Calculated properties

HSE06 run on Mn₅SnCl₁₂ (space group C2/m, monoclinic) finished: calculated band gap with spin-orbit coupling = 4.03 eV
r2SCAN run on TiV6Mn2 (space group C2/m) finished: quadrupole coupling size (Mn) = 8.22 MHz, highest NQR line (Mn) = 2.30 MHz
r2SCAN+rVV10 run on NbIr₃(110) (Pm3̄m)/antimony(0001) (R3̄m) finished: work of separation = 3.27 J/m², shortest distance across = 2.68 Å, contact potential = 0.450 eV
r2SCAN run on TmRh3C (space group Pm-3m) finished: states at the Fermi level per eV per atom of its element (Tm 5d) = 0.010, states at the Fermi level per eV per atom of its element (Rh 4d) = 0.10, states at the Fermi level per eV per atom of its element (C 2p) = 0.036
r2SCAN run on Li₃Ta₆W₂Ir₈Al₅Sn₃ (space group R3m, rhombohedral) finished: formation energy = -0.61 eV per atom
HSE06 run on Ca3Al2(SeO3)6 (space group R-3c) finished: calculated band gap = 5.32 eV
PBEsol run on zinc aluminum selenide (space group I4̄2m, tetragonal), -2% biaxial strain in the (110) plane finished: volume = 22.7 Å³ per atom [expt.: unstrained ZnAl2Se4 (I-4): volume = 23.58 Å³/atom (diffraction)]
r2SCAN run on CaNi₄Zn₈ (space group I4/mmm, tetragonal) finished: width of hyperbolic range = 0.00 eV, mean interband ε2 from 800 to 2500 nm = 24
r2SCAN+SOC run on Ta₂NbWRu₂ (space group Cmmm, orthorhombic), neutral antisite Nb on the Ru sublattice, 24-atom cell finished: density of states within about 0.4 eV of the Fermi level = 0.472 states/eV per atom
r2SCAN run on BaB₂SiSe₆ (space group P1, triclinic) finished: lowest optical phonon at the zone centre (negative if imaginary) = 60.50 cm⁻¹
r2SCAN run on HfZr₂TaN₄ (space group P2/m, monoclinic) finished: elastic constant (C11) = 489 GPa, elastic constant (C12) = 165 GPa, elastic constant (C13) = 210 GPa, elastic constant (C22) = 490 GPa, elastic constant (C23) = 208 GPa, elastic constant (C33) = 440 GPa
r2SCAN+rVV10 run on BaPtTe (space group P6̄m2, hexagonal) finished: resistivity times mean free path along worst axis = 689 ×10⁻¹⁶ Ω m²
PBEsol run on Mo3Ru5 (space group P-6m2) finished: resistivity at 300 K = 19.3 μΩ cm
r2SCAN run on La₃Pt₂Ga₉ (space group Immm, orthorhombic) finished: electrons per atom (filled shells, Ga 4s) = 1.0, band centre from the Fermi level (filled shells, Ga 4s) = -6.57 eV, electrons per atom (filled shells, Ga 4p) = 2.0, band centre from the Fermi level (filled shells, Ga 4p) = -3.22 eV
r2SCAN run on Mg₂RuAl₃ (space group P6₃/mmc, hexagonal) finished: states at the Fermi level = 0.58 per eV per atom
r2SCAN run on La2YCo (space group Pnma) finished: formation energy = 0.01 eV per atom